DFT results

PET-OMAD-S (machine-learned potential) gives cubic WCr [Pm3̄m] a bulk modulus of 274 GPa.

HSEsol predicts that orthorhombic PdK₂As₂ [Cmcm] has an average volume per atom of 29.1 A^3/atom.

DFT-r2SCAN predicts that RhSn4 [P3121] has a total magnetic moment per atom of 0.00 Bohr magnetons per atom.

DFT-PBEsol predicts that wurtzite ZnSe [P6₃mc] has a lowest zone-center optical phonon frequency (negative if imaginary) of 51.21 cm⁻¹, a direction-averaged lattice contribution to the thermal conductivity at 300 K of 17.15 W/m·K, a lattice thermal conductivity κ⊥ (normal to c) at 300 K of 16.84 W/m·K, a κL along the c axis at 300 K of 17.76 W/m·K and an orientation-averaged phonon thermal conductivity at 300 K for isotopically pure material of 17.92 W/m·K. As measured, ZnSe (F-43m) has a thermal conductivity of 0.19 W/(cm K) (298 K) and a thermal conductivity of 0.19 W/(cm K), or 19 W/(m K) (300 K, lattice part). As measured, ZnSe (cubic, F-43m) has a thermal conductivity of 18 W/(m K) (single crystal).

DFT-r2SCAN gives rhombohedral AgPdH₂ [R3̄m] (no spin) a shear elastic modulus of 17.7 GPa and a Young's modulus (Y) of 50.7 GPa.

G₀W₀@r2SCAN, before the exciton predicts that Li2BeF4 [Fd-3m] has a calculated Eg (G0W0, no excitonic correction) of 14.72 eV.

DFT-PBEsol gives Nb a cell parameter a of 3.270 Å, a calculated density of 8.824 g/cm^3, a mean distance to the closest neighbouring atom of 2.832 Å and an average nearest-neighbor distance around Nb (CN = 8) of 2.832 Å. Experimentally, it has a = 3.3 Å (body-centred cubic, 300 K, X-ray diffraction) and a density of 8.55 g/cm³ (298 K).

DFT-HSE06 predicts that tetragonal Mn₄NaHO₄ [I4̄] has a calculated band-gap energy of 2.84 eV.

PBE+D3(BJ) predicts that a sheet of SbGaSe2Te [R3m] (3 layers) has a cleavage energy Ecl of 0.51 J/m².

DFT-PBEsol predicts that tetragonal NbWGeSi₃ [P4mm] has a formation enthalpy of -0.44 eV/atom.

DFT-r2SCAN gives TlAgS [Cmcm] a formation enthalpy of -0.26 eV/atom. Experiment gives TlAgS (phase not stated) a formation enthalpy of -73.3 kJ/mol (298 K, EMF).

DFT-HSE06 predicts that monoclinic MoCa₃O₆ [P2₁/c] has an ε_inf of 4.06, a wavenumber of the lowest optical phonon at the Γ point of 79 cm⁻¹ and a max. Gamma-point phonon frequency (incl. LO/TO splitting) of 804 cm⁻¹.

DFT-PBEsol gives HfMoSe5 [I4mm] a calculated density of 4.021 g/cm^3, a mean distance to the closest neighbouring atom of 2.396 Å, a cell parameter a of 6.711 Å, a lattice parameter c of 12.28 Å and an average nearest-neighbor distance at the 2-coordinate Se site of 2.454 Å.

DFT-PBE predicts that orthorhombic Al₃Cu₅Li₁₂ [Pmm2] (no spin) has an average volume per atom of 15.8 A^3/atom.

WC predicts that the (112̄0) surface of rhombohedral Al₄C₃ (8.3 Å film) has a calculated band-gap energy of 0.93 eV. As measured, bulk Al4C3 (R-3m) has a band gap of 2.3 eV (single crystal, optical absorption).

DFT-r2SCAN gives monoclinic ZrYSCl₂ [C2/m] a total magnetic moment per atom of 0.00 Bohr magnetons per atom.